PET-OMAD-S (machine-learned potential) run on NaSbTe₂ [R3̄m, #166] finished: min. optical phonon freq. at Γ (imag. as negative) = 69.97 cm-1, mean coefficient of linear thermal expansion at T = 300 K = 27.59 ×10⁻⁶ K⁻¹, heat-capacity-weighted average of the mode Grüneisen parameters at 300 K = 1.891, Cp (300 K) = 102.56 J/(mol K), standard entropy at 298.15 K = 192.60 J/(mol K)
PET-OMAD-S (machine-learned potential) run on tetragonal BaMoO₄ finished: min. optical phonon freq. at Γ (imag. as negative) = 74.23 cm-1, mean coefficient of linear thermal expansion at T = 300 K = 14.08 ×10⁻⁶ K⁻¹, heat-capacity-weighted average of the mode Grüneisen parameters at 300 K = 1.271, Cp (300 K) = 119.16 J/(mol K), standard entropy at 298.15 K = 153.54 J/(mol K) [expt.: linear thermal expansion coefficient = 8.53 10⁻⁶/K (powder, 298 to 1273 K, high-temperature X-ray diffraction), heat capacity = 114.7 J/(mol K) (298 K), standard entropy = 144.3 J/(mol K) (298 K)]
DFT (PBEsol) run on NiCuAl [Imm2, #44] finished: min. optical phonon freq. at Γ (imag. as negative) = 181.9 cm-1, mean coefficient of linear thermal expansion at T = 300 K = 12.76 ×10⁻⁶ K⁻¹, heat-capacity-weighted average of the mode Grüneisen parameters at 300 K = 1.941, Cp (300 K) = 70.56 J/(mol K), standard entropy at 298.15 K = 85.44 J/(mol K)
PET-OMAD-S (machine-learned potential) run on LuAu₂ [I4/mmm, #139] finished: min. optical phonon freq. at Γ (imag. as negative) = 81.58 cm-1, mean coefficient of linear thermal expansion at T = 300 K = 15.08 ×10⁻⁶ K⁻¹, α_⊥c(300 K) = 15.38 ×10⁻⁶ K⁻¹, linear thermal expansion coefficient parallel to the c axis at 300 K = 14.49 ×10⁻⁶ K⁻¹, heat-capacity-weighted average of the mode Grüneisen parameters at 300 K = 2.329, Cp (300 K) = 76.05 J/(mol K)
PET-OMAD-S (machine-learned potential) run on L12 YPd₃ finished: min. optical phonon freq. at Γ (imag. as negative) = 126.5 cm-1, mean coefficient of linear thermal expansion at T = 300 K = 12.94 ×10⁻⁶ K⁻¹, heat-capacity-weighted average of the mode Grüneisen parameters at 300 K = 2.212, Cp (300 K) = 98.80 J/(mol K), standard entropy at 298.15 K = 152.68 J/(mol K)
DFT (PBEsol) run on layered LiCoO2 [R-3m] finished: min. optical phonon freq. at Γ (imag. as negative) = 246.2 cm-1, mean coefficient of linear thermal expansion at T = 300 K = 11.30 ×10⁻⁶ K⁻¹, α_⊥c(300 K) = 7.967 ×10⁻⁶ K⁻¹, linear thermal expansion coefficient parallel to the c axis at 300 K = 17.98 ×10⁻⁶ K⁻¹, heat-capacity-weighted average of the mode Grüneisen parameters at 300 K = 1.387, Cp (300 K) = 72.84 J/(mol K) [expt.: linear thermal expansion coefficient = 13 10⁻⁶/K (polycrystal, 95% dense, 323 to 673 K, dilatometry), heat capacity = 71.56 J/(mol K) (298.15 K, adiabatic calorimetry)]
DFT (PBEsol) run on CaF2-type PtGa₂ finished: min. optical phonon freq. at Γ (imag. as negative) = 166.1 cm-1, mean coefficient of linear thermal expansion at T = 300 K = 10.14 ×10⁻⁶ K⁻¹, heat-capacity-weighted average of the mode Grüneisen parameters at 300 K = 1.697, Cp (300 K) = 73.92 J/(mol K), standard entropy at 298.15 K = 118.80 J/(mol K)
PET-OMAD-S (machine-learned potential) run on SrAs₂O₆ [P3̄1m, #162] finished: min. optical phonon freq. at Γ (imag. as negative) = 123.2 cm-1, mean coefficient of linear thermal expansion at T = 300 K = 5.951 ×10⁻⁶ K⁻¹, heat-capacity-weighted average of the mode Grüneisen parameters at 300 K = 0.800, Cp (300 K) = 162.36 J/(mol K), standard entropy at 298.15 K = 158.94 J/(mol K)
PET-OMAD-S (machine-learned potential) run on TaW₂ [I4/mmm, #139] finished: min. optical phonon freq. at Γ (imag. as negative) = 153.8 cm-1, mean coefficient of linear thermal expansion at T = 300 K = 5.295 ×10⁻⁶ K⁻¹, heat-capacity-weighted average of the mode Grüneisen parameters at 300 K = 1.637, Cp (300 K) = 72.12 J/(mol K), standard entropy at 298.15 K = 103.71 J/(mol K)
PET-OMAD-S (machine-learned potential) run on ZrPtGe [F4̄3m, #216] finished: min. optical phonon freq. at Γ (imag. as negative) = 177.2 cm-1, mean coefficient of linear thermal expansion at T = 300 K = 6.578 ×10⁻⁶ K⁻¹, heat-capacity-weighted average of the mode Grüneisen parameters at 300 K = 1.459, Cp (300 K) = 71.43 J/(mol K), standard entropy at 298.15 K = 101.61 J/(mol K)
PET-OMAD-S (machine-learned potential) run on LiRhIn₂ [Fm3̄m, #225] finished: min. optical phonon freq. at Γ (imag. as negative) = 138.9 cm-1, mean coefficient of linear thermal expansion at T = 300 K = 15.09 ×10⁻⁶ K⁻¹, heat-capacity-weighted average of the mode Grüneisen parameters at 300 K = 1.901, Cp (300 K) = 95.28 J/(mol K), standard entropy at 298.15 K = 140.16 J/(mol K)
DFT (PBEsol) run on K₂PdC₂ [P3̄m1, #164] finished: min. optical phonon freq. at Γ (imag. as negative) = 52.68 cm-1, mean coefficient of linear thermal expansion at T = 300 K = 21.14 ×10⁻⁶ K⁻¹, α_⊥c(300 K) = 36.18 ×10⁻⁶ K⁻¹, linear thermal expansion coefficient parallel to the c axis at 300 K = -8.933 ×10⁻⁶ K⁻¹, heat-capacity-weighted average of the mode Grüneisen parameters at 300 K = 1.164, Cp (300 K) = 106.90 J/(mol K)
PET-OMAD-S (machine-learned potential) run on half-Heusler MgPtSb finished: min. optical phonon freq. at Γ (imag. as negative) = 137.2 cm-1, mean coefficient of linear thermal expansion at T = 300 K = 13.17 ×10⁻⁶ K⁻¹, heat-capacity-weighted average of the mode Grüneisen parameters at 300 K = 1.969, Cp (300 K) = 72.72 J/(mol K), standard entropy at 298.15 K = 110.13 J/(mol K)
DFT (PBEsol) run on inverse perovskite Lu₃InN finished: min. optical phonon freq. at Γ (imag. as negative) = 109.2 cm-1, mean coefficient of linear thermal expansion at T = 300 K = 8.899 ×10⁻⁶ K⁻¹, heat-capacity-weighted average of the mode Grüneisen parameters at 300 K = 1.424, Cp (300 K) = 117.30 J/(mol K), standard entropy at 298.15 K = 180.60 J/(mol K)
PET-OMAD-S (machine-learned potential) run on AlB2-type ScB₂ [P6/mmm, #191] finished: min. optical phonon freq. at Γ (imag. as negative) = 414.2 cm-1, mean coefficient of linear thermal expansion at T = 300 K = 5.624 ×10⁻⁶ K⁻¹, α_⊥c(300 K) = 1.704 ×10⁻⁶ K⁻¹, linear thermal expansion coefficient parallel to the c axis at 300 K = 13.47 ×10⁻⁶ K⁻¹, heat-capacity-weighted average of the mode Grüneisen parameters at 300 K = 1.070, Cp (300 K) = 49.47 J/(mol K) [expt.: linear thermal expansion coefficient = 7.1 10⁻⁶/K (293 to 873 K, average over directions), linear thermal expansion coefficient = 4.9 10⁻⁶/K (along c, 303 to 1373 K)]
PET-OMAD-S (machine-learned potential) run on CaCdC₂O₆ [R3̄, #148] finished: min. optical phonon freq. at Γ (imag. as negative) = 99.04 cm-1, mean coefficient of linear thermal expansion at T = 300 K = 5.783 ×10⁻⁶ K⁻¹, heat-capacity-weighted average of the mode Grüneisen parameters at 300 K = 0.637, Cp (300 K) = 162.7 J/(mol K), standard entropy at 298.15 K = 189.6 J/(mol K)